DFT results

When AgScP2O7 in P2_1/c is calculated with r2SCAN, the mean atomic volume is 12.8 Å³/atom.

We ran PET-MAD-S 1.6 (machine-learned potential) on ScAgHfSe4 in Imma and found that its mean atomic volume is 25.0 Å³/atom.

We ran r2SCAN+U on Sr12Co5SnSi12O42 in P1 and found that its mean atomic volume is 14.0 Å³/atom.

We ran SevenNet-l3i5 (machine-learned potential) on Sr2NaO2Br in R-3m and found that its mean atomic volume is 24.4 Å³/atom.

When Y7InSe5 in Cmcm is calculated with r2SCAN+rVV10, the mean atomic volume is 25.3 Å³/atom.

We ran r2SCAN on Pd2Au2Al in I4/mmm and found that its mean atomic volume is 15.6 Å³/atom.

We ran SCAN+rVV10 on RuPt3 in P4/mmm and found that its mean atomic volume is 14.3 Å³/atom.

When La3Pt3InGaSn in Pm is calculated with r2SCAN, the mean atomic volume is 23.2 Å³/atom.

We ran r2SCAN on BiMnSnO6 in P4_2nm and found that its mean atomic volume is 12.0 Å³/atom.

We ran r2SCAN on Cu2MgGeSe4 in I-42m and found that its mean atomic volume is 22.6 Å³/atom.

We ran r2SCAN on Bi3InTa4O16 in P1 and found that its mean atomic volume is 13.2 Å³/atom.

We ran r2SCAN on NaAu3VTe4 in P-43m and found that its mean atomic volume is 30.3 Å³/atom.

When K2SrTa2O7 (I4/mmm) is measured, the volume is 14.42 Å³/atom (diffraction). We ran MS2 on K2SrTa2O7 in I4/mmm and found that its mean atomic volume is 14.4 Å³/atom.

We ran r2SCAN on Ca2Au2InGa3 in Cm and found that its mean atomic volume is 20.6 Å³/atom.

We ran PET-OMat-S (machine-learned potential) on Sc2ZnAl3 in R-3m (-0.75% biaxial strain in the (0001) plane) and found that its mean atomic volume is 17.6 Å³/atom.

When AlNbO4 in I41md is calculated with r2SCAN, the mean atomic volume is 10.3 Å³/atom.

We ran r2SCAN+rVV10 on K2CuCl3 in Pnma and found that its mean atomic volume is 24.9 Å³/atom.

In experiments on Zn2GeO4 (R-3), the volume is 13.41 Å³/atom (diffraction). When cubic spinel Zn2GeO4 is calculated with r2SCAN+D3(BJ)-ATM, the mean atomic volume is 10.3 Å³/atom.

We ran PET-MAD-S 1.6 (machine-learned potential) on BaSr3In4As2P2 in I4mm (1 + 1 superlattice) and found that its mean atomic volume is 31.0 Å³/atom.

When ZnAlSbTe in R3m is calculated with r2SCAN, the mean atomic volume is 29.5 Å³/atom.

When Ba2SrRuSe6 in R-3 is calculated with HSE06 (remark: doubtful), the mean atomic volume is 29.6 Å³/atom.

We ran r2SCAN+rVV10 on Li3Sb11S18 in P1 and found that its mean atomic volume is 23.9 Å³/atom.

When BiSCl (Pnma) is measured, the volume is 25.79 Å³/atom (diffraction). When demicheleite-(Cl) (BiSCl) is calculated with r2SCAN, the mean atomic volume is 27.2 Å³/atom.

When PtPdCuGa in P4mm is calculated with r2SCAN, the mean atomic volume is 13.9 Å³/atom.

We ran r2SCAN+U on Li5NiF8 in Cmmm and found that its mean atomic volume is 9.6 Å³/atom.

We ran PET-OMAD-S (machine-learned potential) on Ca2ScAgTe4 in P2/m and found that its mean atomic volume is 28.2 Å³/atom.

When GaAlPAs in R3m is calculated with rSCAN, the mean atomic volume is 21.7 Å³/atom.

When Ti7Ru in I4/mmm is calculated with r2SCAN, the mean atomic volume is 16.4 Å³/atom.

As measured, Ti2CuSb3 (P-4m2) has a volume of 22.18 Å³/atom (diffraction). We ran r2SCAN on Ti2CuSb3 in P-4m2 and found that its mean atomic volume is 19.8 Å³/atom.

When Y2SeH4 in R-3m is calculated with MACE-MPA-0 (machine-learned potential), the mean atomic volume is 12.7 Å³/atom.

We ran r2SCAN on SrZnAl2 in Cmcm and found that its mean atomic volume is 22.8 Å³/atom.

We ran PET-OMat-S (machine-learned potential) on wurtzite GeC in P6_3mc (ε_biax = -2.25% in the (0001) plane) and found that its mean atomic volume is 11.7 Å³/atom.